1. InLaSe₄TlY (#10), constrained to the LaTlInBiSe₄ lattice: PBEsol conduction-band effective mass 0.71 mₑ
2. Co3CuNi (Cm): PBEsol ΔE_f 0.1 eV per atom
3. CoGe₂Y (#63): r²SCAN per-axis rms displacement of Y atoms from equilibrium at 298 K 0.083 angstrom, per-axis rms displacement of Co atoms from equilibrium at 298 K 0.081 angstrom, per-axis rms displacement of Ge atoms from equilibrium at 298 K 0.085 angstrom
4. C₄TaTi₂V (#119): r²SCAN bulk modulus 295 GPa
5. Si₂₇.₄Al₁₂.₉O₃₀.₄N₂₉.₂ glass: r2SCAN+rVV10 (remark: a learned potential made the glass; this method failed its lab check; its conductivities tend to be low) harmonic Allen-Feldman heat conductivity at room temperature 1.24 W m⁻¹ K⁻¹, α(300 K) 0.588 mm²/s
6. RbK2Al3F12 (R-3m): r2SCAN shifted to the HSE06 gap absorption threshold for vertical transitions at α = 1 μm⁻¹ 8.97 eV, calculated absorption onset relative to the band gap 0.04 eV, absorption threshold for vertical transitions at α = 10 μm⁻¹ 10.46 eV, α_direct at λ = 589 nm 0.00 per μm, theoretical maximum power conversion efficiency of a 0.5 μm thick solar cell from direct absorption 0.0 %
7. Ruddlesden-Popper Fe₂O₇Sr₃, (101) surface plane, top layer a half layer of O, then FeO, O and Sr: r²SCAN WF 4.6 eV
8. BNOSr (#14): r²SCAN electron Fröhlich parameter α_e 2.46, electron polaron binding energy E_p 137 meV, electron polaron effective mass 1.1 mₑ, Fröhlich coupling constant α for holes 8.48, average energy of the polar longitudinal-optic modes 53 meV
9. CH₃F₂NOS (#2), under 2 GPa pressure: r2SCAN+D3(BJ) calculated band-gap energy 5.7 eV
10. Ba2AgAsO6 (I4/m): HSE06 calculated band-gap energy 1.7 eV
11. Al₅As₃S₃ (#25), 600 K: r²SCAN median speed of heat-carrying phonons along the lowest-κ direction 1.7 km s⁻¹, median phonon lifetime (heat-carrying modes, minimum-κ direction) 39 ps
12. HfO₃Tl₂ (#11): r²SCAN bulk modulus 26 GPa
13. Cu2InAlSeS3 (P1): r²SCAN splitting of the top two valence bands 0.03 eV
14. Sr2Mn2CmO7 (I4/mmm): r2SCAN+U magnitude of the spin contribution to the manganese magnetic moment in the presence of SOC 3.05 Bohr magnetons, absolute local spin moment on curium including SOC 6.47 Bohr magnetons, total spin magnetization with SOC 0.16 μB per formula unit
15. Ca6In5Ga (Cmmm): r²SCAN Ca 3d contribution to N(E_F) in states per eV per Ca atom 0.30, In 5s contribution to N(E_F) in states per eV per In atom 0.045, In 5p contribution to N(E_F) in states per eV per In atom 0.44, Ga 4s contribution to N(E_F) in states per eV per Ga atom 0.040, Ga 4p contribution to N(E_F) in states per eV per Ga atom 0.54
16. 27H-CSi, [11-20] axis strained by +1%, remaining dimensions unchanged: r2SCAN+D4 elastic strain energy 1.662 meV atom⁻¹, stress along the uniaxial loading direction (positive for tension) 5.143 GPa
17. ScMg2Rh4In (P4/mmm): r²SCAN avg. Bader vol. (Sc) 9.8 Å3, avg. Bader vol. (Mg) 5.2 Å3, avg. Bader vol. (Rh) 22.1 Å3, avg. Bader vol. (In) 15.8 Å3
18. MnSe₂ (#166): r2SCAN+rVV10 volume 21 Å^3/atom [measured: MnSe2 (Pa-3): volume 22.02 Å³/atom (diffraction)]
19. GeSe₅Sr₂Te (#36): r2SCAN+rVV10 occupation n_4p per Se atom 4.8, normalized first moment of the occupied Se 4p projected density of states about E_F -2.96 eV
20. CdHgZn2Te4 (Amm2): optB88-vdW calculated band-gap energy 0.2 eV
21. Pd₆Sb₂Sc (#12): r²SCAN ΔE_f -0.6 eV per atom
22. amorphous La53Ti47 oxide: r2SCAN+rVV10 (remark: a learned potential made the glass) mean Born effective charge (BEC) on lanthanum atoms 4.29 e, mean Born effective charge (BEC) on oxygen atoms -2.52 e, mean Born effective charge (BEC) on titanium atoms 4.46 e
23. La₃N₃Pt₂Si₂ (#139): r²SCAN L* (CIELAB colour) 61, a* -3, b* 1, CIE 1976 a,b chroma 3
24. Al₃Ga₄La₂Mg (#115): r²SCAN elastic constant C11 106 GPa, elastic constant C12 45.2 GPa, elastic constant C13 54.5 GPa, elastic constant C33 114 GPa, elastic constant C44 51.6 GPa, elastic constant C66 44.0 GPa
25. NSc₂ (#164), (0001) surface plane: r²SCAN WF 3.7 eV
26. OSnZr₃ (#63): r²SCAN Sn-site V_zz -6.82 ×10²¹ V/m², asymmetry parameter of the electric field gradient at Sn 0.87, O-site V_zz 1.88 ×10²¹ V/m², asymmetry parameter of the electric field gradient at O 0.78, size of the O NMR quadrupolar coupling C_Q 1.16 MHz, position of the highest-frequency peak in the oxygen NQR spectrum 0.319 MHz
27. O₆SbScTi (#163), Hᵢ defect: r2SCAN with HSE06 band edges (remark: further charges may be stable) E_ZPL (hole capture, initial charge 0) 3.71 eV, reorganisation energy λ for hole capture by a centre of charge 0 0.84 eV, ⟨ħω⟩ (h⁺ capture, initial q = 0) 79 meV, S (Huang–Rhys, lower bound) for h⁺ capture at q = 0 10.6, classical hole capture barrier (q = 0) 2.47 eV, photoluminescence peak energy for radiative recombination of a valence-band hole with the defect in charge state 0 2.88 eV
28. Be₂FeNi₃ (#123), (102) surface plane: r²SCAN WF 4.8 eV
29. L12 Ni₃Ti: PBEsol lowest q = 0 optical phonon frequency ν_opt (minus sign if imaginary) 206.4 cm^-1, electron-phonon mass enhancement parameter λ 0.093, electronic mean free path at room temperature 35.16 nm
30. R3m BaTiO3(11-20) on P63/mmc MgMoN2(10-12): r2SCAN+rVV10 interfacial work of separation 1.36 J/m2, d_min (film–substrate) 1.95 angstrom, interface dipole (ID) -0.855 eV
31. Al₆O₁₂PoSr₄ (#217): r²SCAN occupation n_3p per Al atom 0.7, centre of gravity of the occupied Al 3p states with respect to the top of the valence band -4.27 eV, occupation n_6p per Po atom 5.3, centre of gravity of the occupied Po 6p states with respect to the top of the valence band -0.12 eV, occupation n_2p per O atom 5.3, centre of gravity of the occupied O 2p states with respect to the top of the valence band -3.36 eV
32. Co₄P₂Zr (#136): r²SCAN net spin moment 0.0 μ_B/atom